First-principles data

Formula	Symmetry	System	Functional	Calculated band gap [eV]	lab value
InGaN2	P3m1, #156	uniaxial ε_[0001] = -3%, ε_⊥ = 0	HSE06	1.7	In0.5Ga0.5N (alloy, wurtzite, P63mc): band gap 1.75 eV (film, 295 K, optical absorption)
cesium auride (CsAu)	P63/mmc, #194	-	r2SCAN	0.0	CsAu (Pm-3m): optical gap 2.6 eV (optical absorption)
Au2SiS3	C222, #21	-	HSE06	2.5	-
Cs2MoBr2Cl4	I4/mmm	-	r2SCAN+U+rVV10	1.2	-
C14H14Cl2CuN2	P-1, #2	-	r2SCAN+rVV10	1.2	-
(11-20)-oriented RhCoPt2 surface	R-3m, #166	4.0 Å thick film	HSEsol	0.0	-
FePtNi4	Cmmm, #65	ε_biax = +1.5% in the (100) plane	PBEsol	0.0	-
PbFeO(BO3)	Pnma, #62	-	revTPSS	0.8	-